DFT results

r2SCAN gives rhombohedral Sc2SeTe2 [R-3m] a computed energy gap of 0.5 eV. HSE06 gives a random mixed crystal of Hf0.5Zr0.5O2 [P21/c] a computed energy gap of 5.3 eV. r2SCAN predicts that orthorhombic La12Co5Sb [Immm] has a computed energy gap of 0.0 eV. r2SCAN0 gives rhombohedral BaGeS2O8 [R-3m] a computed energy gap of 6.2 eV. HSE06 gives tetragonal Ca8H2As4O [I4/mmm] a computed energy gap of 1.9 eV. GW (G0W0 from r2SCAN) predicts that double perovskite Sr2InTaO6 has a computed energy gap of 6.5 eV. In the lab, it shows a band gap of 3.84 eV (powder, diffuse reflectance). r2SCAN+U predicts that monoclinic MgMnO(PO4) [Cc] has a computed energy gap of 1.5 eV. rSCAN gives BC8 silicon (at 6 GPa) a computed energy gap of 0.0 eV. Measurements on Si (BC8, Ia-3) at ambient pressure find a band gap of 0.03 eV (direct). r2SCAN gives tetragonal iron(II) oxide [I4/mmm] (on the lattice of FeN) a computed energy gap of 0.0 eV. HSE06 predicts that monoclinic LiBaUN3 [P21/m] has a computed energy gap of 2.3 eV. HISS+SOC predicts that orthorhombic Sc4As3Te [Cmmm] has a computed energy gap of 0.0 eV. evGW0@r2SCAN predicts that orthorhombic KLiO [Cmce] has a computed energy gap of 5.1 eV. r2SCAN+rVV10 predicts that KNa4CuO2Se [P4/mmm] (+1.5% uniaxial strain along [001]) has a computed energy gap of 1.8 eV. HSEsol gives triclinic Ag8Cd3Zn12Ga8SnS32 [P1] a computed energy gap of 1.9 eV. HSE06 gives SbBrF2 [P21] a computed energy gap of 5.1 eV. HSE06+D3 gives VF5 [P4/n] a computed energy gap of 5.3 eV.